Calculated properties

GaN3Sr3 in #176 / r²SCAN + SOC (remark: The undoped crystal's own electrons and holes change the coefficient by 10 μV/K or more up to 10¹⁹ per cm³ at 900 K, and the second set's often at heavier doping and lower temperature too. Those values, of which some even have their sign reversed, hang on the gap, and on giving electrons and holes the same relaxation time. r2SCAN usually makes a gap too narrow. HSE06 gives these bands a gap of 1.43 eV) / thermoelectric power of the undoped crystal at 600 K: -571 μV K⁻¹ / thermoelectric power of the undoped crystal at 900 K: -392 μV K⁻¹
B4W2Zr in #71 / r2SCAN / reflectance (λ = 450 nm): 53 % / reflectance (λ = 550 nm): 58 % / reflectance (λ = 633 nm): 55 % / reflectance (λ = 650 nm): 56 %
C2H10CdCl4N2 in P21/c / r²SCAN+rVV10 / K0: 29 GPa
Cs2Li2SeTe in #99 / HSE06 / calculated smallest direct gap: 3.11 eV / calculated SOC-corrected band gap: 2.86 eV / calculated min. direct gap (incl. SOC): 2.87 eV
CFeMgY2(110) in #123, outermost layer half a layer of Y, subsurface MgFeC / r2SCAN / direction-averaged surface stress (tensile positive): 0.7 N/m
C28H32ClCuN8S4 in I-4 / r²SCAN+rVV10 / ρ: 1.47 g/cm^3
ZnNiF4 in P-1 / r²SCAN+U shifted to the HSE06 gap / RI at 589 nm (vibration direction 27° from b): 1.54 / 589 nm refractive index along an indicatrix axis inclined at 35° to a: 1.56 / refractive index at 589 nm at 14° to the c axis: 1.58
La4SnSb2Te in I-4m2 / r²SCAN+rVV10 / shear modulus μ: 31.3 GPa / Young's modulus: 79.0 GPa / Poisson's ratio: 0.26 / ρ: 6.25 g/cm^3 / B: 55.6 GPa / AU: 1.8
SiZr2 in #129 / PBEsol / atomic volume: 19 Å3/atom; vs experimental value: SiZr2 (I4/mcm): volume 19.39 Å³/atom (diffraction)
Ba3O8P2 in #166 / r²SCAN+rVV10 / net magnetization: 0.0 μB/atom
Ag3Al2GaO6 in #12 / r2SCAN / mean interatomic distance between aluminum and its 6 nearest neighbouring atoms: 1.921 angstrom / mean interatomic distance between gallium and its 6 nearest neighbouring atoms: 1.988 angstrom
As2S2Sb4Se in #1, ordered P1 structure / MS-B86bl (remark: doubtful: it includes the strain energy of another functional's geometry) / E_form: 0.0 eV/atom
CaO4Se in #141 / mBEEF / effective mass of electrons: 0.59 m_0
Cr8P8RbSr5 in #8 / r²SCAN+rVV10 / atomic volume: 22 Å3/atom
TiO2 in P42/mnm, Sr migration by the vacancy mechanism, rutile, on Ti's site, paired with a vacancy of Ti, charge -6 / r2SCAN (remark: The guest and the vacancy have formal charges of one sign, so they may repel, and be kept together only by the definition) / migration energy (Em) for three-dimensional transport: 2.03 eV
InS3Sb in #62 / r²SCAN+rVV10 / Pugh's ratio B/G: 1.84 / longitudinal elastic wave velocity (vl): 3.63 km s⁻¹ / transverse sound velocity: 2.03 km s⁻¹ / mean sound velocity vm: 2.26 km s⁻¹ / θD: 235 K / minimum lattice thermal conductivity: 0.52 W/mK
Sr3Cd2As2S2 in R-3m / HSE06 / calculated smallest direct gap: 1.79 eV
NaO5PbV in #15 / r2SCAN / EFG Vzz (V): -2.16 ×10²¹ V/m² / ηQ(V): 0.68 / absolute value of the nuclear quadrupole coupling constant of vanadium: 2.72 MHz / max. NQR freq. (V): 0.555 MHz
LiNiO4P in #63, calculated at 600 K / r²SCAN+U / phononic part of the thermal conductivity: 4.7 W/mK / lattice thermal conductivity without isotope scattering: 4.7 W/mK / κph with boundary scattering for 100 nm grains: 3.9 W/mK / lattice thermal diffusivity: 1.2 mm²/s / constant-volume volumetric heat capacity ρc_v: 3.79 MJ/(m³ K) / mode-heat-capacity-weighted average anharmonic linewidth as a percentage of frequency: 6.2
Ag2Nb2S5 in #11 / r²SCAN+rVV10 / atomic volume: 19 Å3/atom
CuKSe3Zr in #63 / HSE06 / calculated smallest direct gap: 1.01 eV / calculated SOC-corrected band gap: 0.98 eV; vs experimental value: band gap 0.9 eV (powder, diffuse reflectance)
Cu2MgRh in #123 / r2SCAN / reflectance (λ = 450 nm): 54 % / reflectance (λ = 550 nm): 59 % / reflectance (λ = 633 nm): 57 % / reflectance (λ = 650 nm): 57 %
AsAuC2Sc4 in #187 / r2SCAN / free-carrier plasma frequency: 3.47 eV / root mean square (RMS) electron velocity on the Fermi surface: 3.38 ×10⁵ m/s / interconnect figure of merit ρλ: 19.6 ×10⁻¹⁶ Ω m² / minimum plasma frequency: 0.52 eV / ωp,max: 4.24 eV / ρλ along the most favorable axis: 13.4 ×10⁻¹⁶ Ω m²
AlB2-type B2Cr in #191, +2.25% biaxial (11-20) strain at constant perpendicular cell length / SOGGA / DOS near EF (about ±0.2 eV): 0.916 states/eV per atom / average Fermi velocity: 2.529 10⁵ m/s / degree of spin polarisation around EF: 58.86 % / max. atomic spin moment ms: 0.651 μ_B / strain energy: 14.57 meV atom⁻¹ / average in-plane normal stress (+ tensile, − compressive): 13.23 GPa; vs experimental value: unstrained B2Cr (hexagonal C32 (AlB2-type), P6/mmm): ordered moment 0.5 μB (single crystal, for Cr, neutron scattering)